Calculated properties

Formula	Symmetry	System	Functional	Result	experiment
UAsTe	#129	+1.5% biaxial strain in the (001) plane	r²SCAN	near-Fermi-level density of states (DOS, window half-width ≈ 0.2 eV) 1.088 states/eV per atom; spin polarisation near the Fermi level 84.07 %; largest local magnetic moment (spin contribution) 2.427 Bohr magnetons; strain energy E$_{s}$ 4.536 meV/atom; average of the two in-plane principal stresses (tension taken as positive) 1.731 GPa	unstrained UAsTe (I4/mmm): ordered moment 1.59 μB (for U, 4.2 K, neutron powder diffraction)
Pt$_{2}$CuAs	#225	-	GGA-PBEsol	near-Fermi-level density of states (DOS, window half-width ≈ 0.2 eV) 0.652 states/eV per atom; ⟨v$_{F}$⟩ 4.986 10⁵ m/s; directionally averaged bare plasma frequency 6.319 eV; direction-averaged ρλ 7.805 10⁻¹⁶ Ω m²	-
BaPbAu$_{2}$As$_{2}$	#164	-	HSE06	near-Fermi-level density of states (DOS, window half-width ≈ 0.2 eV) 0.096 states/eV per atom	-
V$_{5}$Pd	#65	at 3 GPa	r²SCAN	near-Fermi-level density of states (DOS, window half-width ≈ 0.2 eV) 0.840 states/eV per atom	-
RuNiSi$_{2}$	#99	-	GGA-PBEsol	near-Fermi-level density of states (DOS, window half-width ≈ 0.2 eV) 0.465 states/eV per atom; ⟨v$_{F}$⟩ 2.558 10⁵ m/s; G$_{VRH}$ 86.83 GPa; Hill Young's modulus E$_{H}$ 229.6 GPa; directionally averaged bare plasma frequency 3.201 eV; ω$_{p}$ (basal plane) 2.853 eV	-
TaAgInSn	#47	-	HSE06	near-Fermi-level density of states (DOS, window half-width ≈ 0.2 eV) 0.562 states/eV per atom; ⟨v$_{F}$⟩ 5.112 10⁵ m/s	-
V$_{3}$B$_{2}$	#127	-	r2SCAN+D3(BJ)+SOC	near-Fermi-level density of states (DOS, window half-width ≈ 0.2 eV) 0.326 states/eV per atom	-
Sc$_{6}$ZrNb	#25	-	rSCAN	near-Fermi-level density of states (DOS, window half-width ≈ 0.2 eV) 1.333 states/eV per atom	-